First-principles data

[DFT (r2SCAN)] BaSr2V2O8 (R-3m), (10-11) surface, ending in half a plane of Ba over Sr, from the bulk band edges: surface ionization energy = 4.96 eV
[DFT (r2SCAN)] Eu3Ga2P4 (C2/c): real part of the dielectric constant at a wavelength of 633 nm = 11, absorptive part ε_2 of the complex permittivity for 633 nm light = 3.2
[DFT (r2SCAN)] Mg17PdAl11 (Cm): DOS at the Fermi level = 0.34 per eV per atom
[r2SCAN+rVV10] Sr9Mg4AgBi9 (Pmc21): V/N = 33.8 Å3/atom
[r2SCAN+rVV10] La2GeI2 (0001) covered by tungsten carbide (10-11) (remark: this method failed a lab check: work of separation): ideal work of separation = 0.79 J m⁻²
[r2SCAN shifted to the HSE06 gap] Na2CrO4 (Cmcm): real part of the refractive index for E ∥ a at 589 nm = 1.94, real part of the refractive index for E ∥ b at 589 nm = 1.96, refractive index at 589 nm for light polarized along c = 1.95; vs expt.: refractive index = 1.765 (powder, at 589 nm, least principal value, grain immersion in white light)
[PET-OMat-S (machine-learned potential)] Hf2NbIn (Cmcm): lowest Γ-point phonon frequency excluding acoustic modes (imaginary reported as negative) = 69.82 cm^-1
[DFT (r2SCAN)] LaMgZn2Si2 (P-3m1): orbital-resolved DOS at E_F for La 5d (eV⁻¹ per La atom) = 0.57, orbital-resolved DOS at E_F for La 4f (eV⁻¹ per La atom) = 0.10, orbital-resolved DOS at E_F for Zn 3d (eV⁻¹ per Zn atom) = 0.012, orbital-resolved DOS at E_F for Si 3p (eV⁻¹ per Si atom) = 0.21
[DFT (r2SCAN)] Rh4PtIn5 (P4/mmm): absorptive part of the interband relative permittivity at 3 eV = 10, absorptive part of the interband relative permittivity at 5 eV = 8.4
[r2SCAN+rVV10] Na4Ge2Se5 (P-1): elastic constant C44 = 19.0 GPa, elastic constant C55 = 16.5 GPa, elastic constant C66 = 18.5 GPa, elastic constant C14 = -0.9 GPa, elastic constant C15 = 0.7 GPa, elastic constant C16 = -5.1 GPa
[r2SCAN+U] LaNiO3 (Pm-3m): colour parameter L* = 42, colour parameter a* = 5, CIE b* = -9, CIELAB chroma C* = 11
[r2SCAN with HSE06 band edges] Cd3ZnS4 (P-43m), Pr-for-Cd substitution, in the growth limit that most favours this defect: formation energy (E_F = E_g/2) = 0.59 eV
[DFT (r2SCAN)] phase Pi Al3Si2O7(OH)3: n-type DOS effective mass = 0.43 m₀, N_c at 300 K = 7.1e+18 per cm³, energy distance from the lowest conduction band to the next = 2.55 eV, effective hole mass = 4.5 m₀, hole DOS effective mass = 5.9 m₀, valence-band effective DOS at 300 K = 3.6e+20 per cm³
[BEEF-vdW] LaOs4Sb12 (Im-3): total magnetic moment per atom = 0.00 μB per atom
[DFT (PBEsol)] Ba2NiI (P21/m): crystal density = 5.286 g/cm³, average nearest-neighbor distance ⟨d_NN⟩ = 2.986 angstrom, a = 6.952 angstrom, length of lattice vector b = 4.378 angstrom, length of lattice vector c = 9.611 angstrom, angle β between the conventional lattice vectors a and c = 98.67 degrees
[DFT (r2SCAN)] Sc4Ti3O12 (P1), T/K = 300: wavenumber below which vibrational modes carry 50% of the heat current = 69 cm^-1, wavenumber below which vibrational modes carry 90% of the heat current = 289 cm^-1
[DFT (r2SCAN)] AlB2-type HfB2 (P6/mmm): 1D u_rms(Hf) at 298 K = 0.042 angstrom, 1D u_rms(B) at 298 K = 0.057 angstrom
[DFT (r2SCAN)] quadruple perovskite LaCu3Ru4O12, neutral O vacancy, O-rich chemical potentials: unrelaxed E_form = 3.95 eV, change in net magnetic moment = 0.0 μ_B
[HSE06+BSE] C6H16Al2Cl4N2 (P-1), +0.5% uniaxial strain parallel to [010]: E_b (lowest direct exciton) = 1.713 eV, optical gap (lowest bright exciton) = 5.814 eV, RI at 589 nm (incl. excitons) = 1.693
[DFT (r2SCAN)] Ba2Au6ZnSi (Fm-3m): formation enthalpy = -0.51 eV per atom
[DFT (r2SCAN)] Ca3V2O8 (I4122), (001)-oriented surface (remark: perhaps lowered by a distortion): surface energy = 0.85 J m⁻²
[hybrid DFT (HSE06)] La2PtCuGe4 (Amm2), (010)-oriented surface, 4.3 Å slab: theoretical band gap = 0.00 eV
[r2SCAN+rVV10] SrBi2SnS6 (R3), at 300 K: upper cut-off frequency enclosing 50% of the integrated spectral thermal conductivity κ(ω) for 100 nm grains = 35 cm^-1, upper cut-off frequency enclosing 90% of the integrated spectral thermal conductivity κ(ω) for 100 nm grains = 109 cm^-1
[DFT (r2SCAN)] MgTiFeRu2Rh3B2 (P2/m): highest magnetic moment on any atom = 3.29 μ_B, net magnetization = 0.00 T, abs(P(E_F)) = 0.00 %, energy by which FM order is favored over the best competing order = -25 meV per magnetic atom
[DFT (r2SCAN)] Ti3Pd2 (I4/mmm): formation enthalpy = -0.48 eV per atom
[r2SCAN with HSE06 band edges] Sr2ScGaO5 (Ima2), Ga vacancy, in the growth that favours it most (remark: further charges may be stable): formation energy (E_F = E_g/2) = 1.70 eV
[DFT (r2SCAN)] Pr2CrO6 (C2/c): V/N = 13.8 Å3/atom
[r2SCAN+U] Mn2O(PO4) (C2/c): Bader volume averaged over Mn sites = 9.1 Å³, Bader volume averaged over P sites = 2.8 Å³, Bader volume averaged over O sites = 14.3 Å³
[r2SCAN + spin-orbit coupling] Li2ZnSn (Fm-3m), holes (remark: The undoped crystal's own electrons and holes change the coefficient by 10 μV/K or more up to 10²¹ per cm³ at 300 K, up to 10²¹ at 600 K and up to 10²¹ at 900 K, and the second set's often at heavier doping and lower temperature too. Those values hang on the overlap, and on giving electrons and holes the same relaxation time. r2SCAN can close a real gap. HSE06 gives these bands no gap): thermopower S with 1e+18 carriers/cm³ at 300 K = 2 μV K⁻¹, thermopower S with 1e+19 carriers/cm³ at 300 K = 2 μV K⁻¹, thermopower S with 1e+20 carriers/cm³ at 300 K = 3 μV K⁻¹, thermopower S with 1e+21 carriers/cm³ at 300 K = 3 μV K⁻¹
[r2SCAN+rVV10] C10H8F2O2 (P-1): minimum C–H interatomic distance = 1.08 angstrom, minimum C–O interatomic distance = 1.22 angstrom, minimum C–F interatomic distance = 1.36 angstrom, minimum C–C interatomic distance = 1.47 angstrom
[DFT (r2SCAN)] MgBeSi2P4 (I-4): electron–LO-phonon coupling constant α_e = 0.208, electron polaron binding energy = 13 meV, polaron mass for electrons = 0.40 m₀, hole Fröhlich coupling constant = 0.295, hole polaron stabilization energy = 18 meV, hole polaron effective mass = 0.75 m₀
[r2SCAN+rVV10] CsRbSiSe3 (C2/m): minimum Si–Se interatomic distance = 2.22 angstrom, minimum Rb–Se interatomic distance = 3.42 angstrom, minimum Cs–Se interatomic distance = 3.52 angstrom